## tetragonal Hf₂PdCu₃ [P4mm]
DFT (r2SCAN) results
remark: metallic, and in good metals electrons carry most of the heat
electronic thermal conductivity κe at room temperature estimated using the Wiedemann-Franz law: 25 W/(m K)
K/G: 2.69
speed of sound (longitudinal): 4.45 km/s
vt: 2.22 km/s
Debye-averaged speed of sound: 2.49 km/s
characteristic Debye temperature Θ: 298 K
κ_min: 0.80 W/(m K)

## rhombohedral Sb₂AsTe [R-3m]
r²SCAN+rVV10 results
remark: metallic, and in good metals electrons carry most of the heat
κe at room temperature (Wiedemann–Franz, PBEsol+SOC): 39 W/(m K)
K/G: 4.28
speed of sound (longitudinal): 3.56 km/s
vt: 1.50 km/s
Debye-averaged speed of sound: 1.70 km/s
characteristic Debye temperature Θ: 168 K
κ_min: 0.40 W/(m K)

## cubic Co₇Ir [Fm-3m]
DFT (r2SCAN) results
remark: metallic, and in good metals electrons carry most of the heat
electronic thermal conductivity at room temperature from the Wiedemann–Franz law (PBEsol): 52 W/(m K)
K/G: 1.99
speed of sound (longitudinal): 5.68 km/s
vt: 3.11 km/s
Debye-averaged speed of sound: 3.47 km/s
characteristic Debye temperature Θ: 458 K
κ_min: 1.3 W/(m K)

## cubic BaCu₁₃ [Fm-3c]
DFT (r2SCAN) results
remark: metallic, and in good metals electrons carry most of the heat
electronic thermal conductivity κe at room temperature estimated using the Wiedemann-Franz law: 100 W/(m K)
K/G: 2.68
speed of sound (longitudinal): 4.51 km/s
vt: 2.25 km/s
Debye-averaged speed of sound: 2.53 km/s
characteristic Debye temperature Θ: 312 K
κ_min: 0.87 W/(m K)
measured: Debye temperature 307 K (cubic NaZn13 type, calorimetric, low-temperature specific heat)

## rhombohedral V₃C₂ [R-3c]
DFT (r2SCAN) results
remark: metallic, and in good metals electrons carry most of the heat
electronic thermal conductivity κe at room temperature estimated using the Wiedemann-Franz law: 14 W/(m K)
K/G: 2.11
speed of sound (longitudinal): 8.80 km/s
vt: 4.74 km/s
Debye-averaged speed of sound: 5.29 km/s
characteristic Debye temperature Θ: 727 K
κ_min: 2.2 W/(m K)

## tetragonal TiRu₅Si₄ [P4/mmm]
DFT (r2SCAN) results
remark: metallic, and in good metals electrons carry most of the heat
electronic thermal conductivity κe at room temperature estimated using the Wiedemann-Franz law: 63 W/(m K)
K/G: 2.45
speed of sound (longitudinal): 6.92 km/s
vt: 3.56 km/s
Debye-averaged speed of sound: 3.99 km/s
characteristic Debye temperature Θ: 508 K
κ_min: 1.4 W/(m K)

## rhombohedral hafnium indium carbide (Hf₂InC) [R-3m]
DFT (r2SCAN) results
remark: metallic, and in good metals electrons carry most of the heat
electronic thermal conductivity κe at room temperature estimated using the Wiedemann-Franz law: 59 W/(m K)
K/G: 1.45
speed of sound (longitudinal): 4.79 km/s
vt: 2.87 km/s
Debye-averaged speed of sound: 3.17 km/s
characteristic Debye temperature Θ: 363 K
κ_min: 0.87 W/(m K)
measured: Hf2InC (211 MAX phase, P63/mmc): Debye temperature 330 K (calorimetric)

## orthorhombic Y₂GaGe [Amm2]
DFT (r2SCAN) results
remark: metallic, and in good metals electrons carry most of the heat
electronic thermal conductivity κe at room temperature estimated using the Wiedemann-Franz law: 19 W/(m K)
K/G: 1.35
speed of sound (longitudinal): 5.27 km/s
vt: 3.22 km/s
Debye-averaged speed of sound: 3.56 km/s
characteristic Debye temperature Θ: 371 K
κ_min: 0.80 W/(m K)

## monoclinic Ta₂Al₃ [C2/m]
DFT (r2SCAN) results
remark: metallic, and in good metals electrons carry most of the heat
electronic thermal conductivity κe at room temperature estimated using the Wiedemann-Franz law: 29 W/(m K)
K/G: 1.61
speed of sound (longitudinal): 5.56 km/s
vt: 3.24 km/s
Debye-averaged speed of sound: 3.59 km/s
characteristic Debye temperature Θ: 421 K
κ_min: 1.0 W/(m K)

## hexagonal Ni₂ZrGe [P6₃/mmc]
DFT (r2SCAN) results
remark: metallic, and in good metals electrons carry most of the heat
electronic thermal conductivity κe at room temperature estimated using the Wiedemann-Franz law: 21 W/(m K)
K/G: 2.06
speed of sound (longitudinal): 5.95 km/s
vt: 3.23 km/s
Debye-averaged speed of sound: 3.60 km/s
characteristic Debye temperature Θ: 442 K
κ_min: 1.2 W/(m K)

## B8 aluminum phosphide
DFT (r2SCAN) results
remark: metallic, and in good metals electrons carry most of the heat
electronic thermal conductivity κe at room temperature estimated using the Wiedemann-Franz law: 21 W/(m K)
K/G: 2.00
speed of sound (longitudinal): 7.94 km/s
vt: 4.35 km/s
Debye-averaged speed of sound: 4.85 km/s
characteristic Debye temperature Θ: 573 K
κ_min: 1.5 W/(m K)
measured: AlP (F-43m): Debye temperature 687 K (300 K)

## Sc2SbSe [Pmmn]
DFT (r2SCAN) results
remark: metallic, and in good metals electrons carry most of the heat
electronic thermal conductivity κe at room temperature estimated using the Wiedemann-Franz law: 30 W/(m K)
K/G: 1.57
speed of sound (longitudinal): 5.19 km/s
vt: 3.04 km/s
Debye-averaged speed of sound: 3.38 km/s
characteristic Debye temperature Θ: 351 K
κ_min: 0.77 W/(m K)

## orthorhombic pentamagnesium digallide (Mg₅Ga₂) [Ibam]
DFT (r2SCAN) results
remark: metallic, and in good metals electrons carry most of the heat
electronic thermal conductivity κe at room temperature estimated using the Wiedemann-Franz law: 44 W/(m K)
K/G: 1.78
speed of sound (longitudinal): 5.33 km/s
vt: 3.02 km/s
Debye-averaged speed of sound: 3.36 km/s
characteristic Debye temperature Θ: 367 K
κ_min: 0.85 W/(m K)
measured: Debye temperature 200 K (orthorhombic, polycrystal, resistivity)

## cubic Sc₃AlO [Pm-3m]
DFT (r2SCAN) results
remark: metallic, and in good metals electrons carry most of the heat
electronic thermal conductivity κe at room temperature estimated using the Wiedemann-Franz law: 23 W/(m K)
K/G: 1.55
speed of sound (longitudinal): 7.58 km/s
vt: 4.46 km/s
Debye-averaged speed of sound: 4.95 km/s
characteristic Debye temperature Θ: 576 K
κ_min: 1.4 W/(m K)

## monoclinic Cu₂InSeS₂ [Cc]
DFT (r2SCAN) results
remark: metallic, and in good metals electrons carry most of the heat
electronic thermal conductivity κe at room temperature estimated using the Wiedemann-Franz law: 20 W/(m K)
K/G: 3.18
speed of sound (longitudinal): 4.53 km/s
vt: 2.13 km/s
Debye-averaged speed of sound: 2.40 km/s
characteristic Debye temperature Θ: 260 K
κ_min: 0.65 W/(m K)

## hexagonal BaCu₂Si [P6₃/mmc]
DFT (r2SCAN) results
remark: metallic, and in good metals electrons carry most of the heat
electronic thermal conductivity κe at room temperature estimated using the Wiedemann-Franz law: 31 W/(m K)
K/G: 2.36
speed of sound (longitudinal): 4.22 km/s
vt: 2.19 km/s
Debye-averaged speed of sound: 2.45 km/s
characteristic Debye temperature Θ: 264 K
κ_min: 0.62 W/(m K)